Simulation summary

## SrSiF6 in R-3, no. 148
r2SCAN results
in-plane (ab) hole effective mass: 18 m_0
hole effective mass along c: 9.5 m_0

## LiB13C2 in Imma, no. 74, valence-band holes
HSE06 + SOC results
maximum PF/τ at room temperature: 13 ×10¹⁰ W/(m K² s)
maximum PF/τ at 600 K: 39 ×10¹⁰ W/(m K² s)
maximum PF/τ at 900 K: 65 ×10¹⁰ W/(m K² s)

## zinc-blende Ge0.5Si0.5, nickel-on-germanium substitution, at the allowed chemical potentials that minimize its formation energy
r²SCAN with HSE06 band edges results
remark: further charges may be stable
ΔE_f(q = 0) with the Fermi energy at the VBM: 2.36 eV
ΔE_f(q = -1) with the Fermi energy at the VBM: 2.90 eV
ΔE_f(q = -2) with the Fermi energy at the VBM: 3.79 eV
ΔE_f(q = -3) with the Fermi energy at the VBM: 5.17 eV
ΔE_f(q = -4) with the Fermi energy at the VBM: 6.97 eV

## CdVO3Cl in Pnma, no. 62
r²SCAN+rVV10 results
compression modulus: 54 GPa

## La4VOSe6 in P6_3mc, no. 186
r2SCAN results
√⟨u²⟩ per Cartesian component for La at 0 K: 0.039 Å
√⟨u²⟩ per Cartesian component for V at 0 K: 0.046 Å
√⟨u²⟩ per Cartesian component for O at 0 K: 0.059 Å
√⟨u²⟩ per Cartesian component for Se at 0 K: 0.044 Å

## La2Pt3CuSi4 in P-4m2, no. 115
r2SCAN results
volume-normalized absorption cross section of a small nanosphere in water (400–700 nm): 20 μm²/μm³
volume-normalized absorption cross section of a small nanosphere in water (700–1350 nm): 7.9 μm²/μm³

## (010)-oriented CuSiF6·4H2O surface in P2_1/c, no. 14, top layer H, then H and O, from the bulk band edges
HSE06 results
valence band maximum below the vacuum level: 8.03 eV

## Ba3Ag2Au in Cmmm, no. 65
r2SCAN results
number of 5p electrons per barium atom in filled states: 6.0
barycentre of the filled part of the Ba 5p band referenced to the Fermi energy: -14.39 eV
number of 4d electrons per silver atom in filled states: 9.9
barycentre of the filled part of the Ag 4d band referenced to the Fermi energy: -4.93 eV
number of 5d electrons per gold atom in filled states: 9.8
barycentre of the filled part of the Au 5d band referenced to the Fermi energy: -4.51 eV

## ZrFe4Zn8 in I4/mmm, no. 139
r2SCAN results
volume-normalized absorption cross section of a small nanosphere in water (400–700 nm): 14 μm²/μm³
volume-normalized absorption cross section of a small nanosphere in water (700–1350 nm): 4.8 μm²/μm³

## C14H18O2 in P-1, no. 2
r²SCAN+rVV10 results
elastic constant C45: 1.3 GPa
elastic constant C46: 2.3 GPa
elastic constant C56: 0.6 GPa

## MgFeSn2 in Cmcm, no. 63
r2SCAN results
first-neighbor distance r(Fe–Sn): 2.68 Å
first-neighbor distance r(Mg–Fe): 2.92 Å

## bcc W(110)/CuInTe2(110) interface
r²SCAN+rVV10 results
remark: this method failed a lab check: work of separation
work of separation: 2.05 J m⁻²

## Na2Li(NH2)3 in P4_2/m, no. 84, vacant sodium site, site 2a: 0 0 0
r²SCAN with HSE06 band edges results
remark: further charges may be stable
trap level E_t − E_v (0/−1): 1.33 eV
trap depth E_c − E_t (0/−1): 2.66 eV

## FeCd2Ag in P4/mmm, +3% biaxial strain in the (001) plane
HSE06 results
remark: doubtful
energy relative to the unstrained structure: 6.201 meV/atom
average in-plane stress (σ_xx + σ_yy)/2 (tensile > 0): 2.073 GPa

## Pd4Ag3Au in R-3m, no. 166
PBEsol results
polycrystalline shear wave velocity: 2.102 km s⁻¹
θ_D^el: 281.9 K

## Sc4La3BiO12 in P1, no. 1, under biaxial strain of +1% in the (001) plane
PBEsol results
energy relative to the unstrained structure: 1.718 meV/atom
average in-plane stress (σ_xx + σ_yy)/2 (tensile > 0): 2.108 GPa

## ordered Mg0.75Cd0.25O in Pmn2_1, no. 31
r2SCAN results
mass-specific isochoric heat capacity at 298 K: 0.604 kJ/(kg K)

## ZrI4 in C2/c
r²SCAN+rVV10 results
density of states effective mass for electrons: 2.7 m_0
effective DOS N_c (T = 300 K): 1.1e+20 cm^-3
energy of the next conduction band above the lowest one: 0.00 eV
effective hole mass: 2.2 m_0
m_h* (DOS): 4.0 m_0
valence band effective density of states N_v at room temperature: 2e+20 cm^-3

## InGa2N2Sb in Imm2, no. 44
PET-OMat-S (machine-learned potential) results
frequency of the highest optical mode at Γ in the computed cell: 657.6 cm^-1

## CaSnSeTe in Pmm2, no. 25, cell parameters taken from SrSnSeTe
HSE06 results
calculated smallest valence-to-conduction band gap at the same k-point: 0.987 eV

## PdAuZn2 in Fm-3m
r2SCAN results
4d-projected local density of states at the Fermi level per eV per palladium atom: 0.21
5d-projected local density of states at the Fermi level per eV per gold atom: 0.069
3d-projected local density of states at the Fermi level per eV per zinc atom: 0.007

## InVO4 in Pnc2, at 600 K
r2SCAN results
phonon frequency below which 50% of the heat is carried: 73 cm^-1
phonon frequency below which 90% of the heat is carried: 357 cm^-1

## BiCrO3 in R3c, no. 161
HSE06 results
remark: not the ground state
calculated electronic band gap: 3.16 eV
experiment: BiCrO3 (monoclinic distorted perovskite, C2/c): band gap 1.4 eV (powder, soft X-ray emission and absorption)

## Li2BeGeO4 in I-4
r²SCAN+rVV10 results
magnetic moment per atom: 0.00 μ_B/atom

## C7H13Cl2Mo2NO6 in P-1, no. 2
r²SCAN+rVV10 results
calculated electronic band gap: 2.32 eV

## HfTi2S6 in P-31m
rev-vdW-DF2 results
formation energy: -1.46 eV per atom

## FeCo5 in Cmmm, no. 65
r2SCAN results
reflectivity at 450 nm: 55 %
reflectivity at 550 nm: 63 %
reflectivity at 633 nm: 63 %
reflectivity at 650 nm: 64 %

## Ca(NH2)2 in P2_1/c, no. 14, conduction-band electrons
HSE06 + SOC results
Seebeck coefficient α for a doping density of 1e+18/cm³ at room temperature: -396 uV/K
Seebeck coefficient α for a doping density of 1e+19/cm³ at room temperature: -206 uV/K
Seebeck coefficient α for a doping density of 1e+20/cm³ at room temperature: -66 uV/K

## Hg4CdSe2Te3 in Imm2, no. 44, under biaxial strain of +1% in the (010) plane
HSE06 results
energy relative to the unstrained structure: 1.487 meV/atom
average in-plane stress (σ_xx + σ_yy)/2 (tensile > 0): 0.698 GPa

## Ni2Cu3 in P-3m1
MACE-MPA-0 (machine-learned potential) results
formation energy: 0.27 eV per atom

## Ba2LaAg5S6 in C2/m
r2SCAN results
mass-specific isochoric heat capacity at 298 K: 0.291 kJ/(kg K)

## YMg5Ni in Cmcm
r2SCAN results
number of 4d electrons per yttrium atom in filled states: 2.7
barycentre of the filled part of the Y 4d band referenced to the Fermi energy: -1.74 eV
number of 3d electrons per nickel atom in filled states: 9.1
barycentre of the filled part of the Ni 3d band referenced to the Fermi energy: -1.67 eV